1. BaWO4 [I4_1/amd, #141]: HSE06 mean atomic volume 19.4 A^3/atom
2. Mg3Mo2Al18 [Fd-3m, #227]: r2SCAN mean atomic volume 16.8 A^3/atom
3. C21H17ClFN3O2 [P1]: r2SCAN+rVV10 mean atomic volume 9.8 A^3/atom; vs measured: volume = 10.26 Å³/atom (100 K, diffraction)
4. Ti4Zn5Ga2 [P2/m, #10]: r2SCAN mean atomic volume 15.4 A^3/atom
5. ZnTiF6 [R-3]: r2SCAN mean atomic volume 12.9 A^3/atom
6. RuCuTi2 [Fm-3m]: SCAN mean atomic volume 14.2 A^3/atom
7. LiCd2GaS4 [I-42m]: r2SCAN mean atomic volume 22.7 A^3/atom
8. ScFe2CP [Cmcm, #63]: r2SCAN mean atomic volume 12.1 A^3/atom
9. ordered In0.6Al0.4P0.4Sb0.6 [R3m, #160]: GAM mean atomic volume 30.4 A^3/atom
10. AuCu2GaTe4 [Amm2]: PET-MAD-S 1.6 (machine-learned potential) mean atomic volume 27.4 A^3/atom
11. Zr2NTe2 [P-3m1, #164]: r2SCAN mean atomic volume 22.2 A^3/atom
12. BaSbAs [P2_1/m, #11], -0.5% strain applied along the [001] axis: PBEsol mean atomic volume 31.1 A^3/atom